Calculated properties

PuB [I4/mmm] by DFT-PBE -> volume 17.1 Å³/atom; vs experiment: PuB (Fm-3m): volume = 14.89 Å³/atom (diffraction)
BeMgLi$_{2}$H$_{6}$ [P-1, no. 2] by DFT-r2SCAN -> volume 8.9 Å³/atom
Ag [Fm-3m, no. 225] by PET-MAD-S 1.6 (machine-learned potential) -> volume 17.5 Å³/atom; vs experiment: volume = 16.87 Å³/atom (diffraction)
SbF$_{3}$ [Pmmn, no. 59] by HSE06+D3 -> volume 17.0 Å³/atom; vs experiment: SbF3 (Ama2): volume = 16.76 Å³/atom (diffraction)
AlRe [P4/nmm, no. 129] by r²SCAN+rVV10 -> volume 14.0 Å³/atom
LiSi$_{2}$As$_{3}$ [Cc, no. 9] by r²SCAN+D4 -> volume 21.1 Å³/atom
half-Heusler CoZrSb by AM05 -> volume 18.1 Å³/atom
antiperovskite MgCNi$_{3}$, (001) plane strained biaxially by -1.2% by DFT-PBEsol -> volume 10.6 Å³/atom